Experimental results

When Cs2TiAg2S4 (P42/mcm, Z = 2, 153 K, diffraction) is measured, the cell volume is 492.3 Å³.
Researchers measured Cd3Nb (ordered Cu3Au type, Pm-3m, 4 atoms per cell) and found that its cell volume is 74.88 Å³.
Researchers measured ZnAl2Se4 (I-4, 14 atoms per cell, X-ray diffraction) and found that its cell volume is 336.1 Å³.
Researchers measured Gd3Ga5O12 (cubic, Ia-3d, Z = 8, single crystal) and found that its cell volume is 1899 Å³.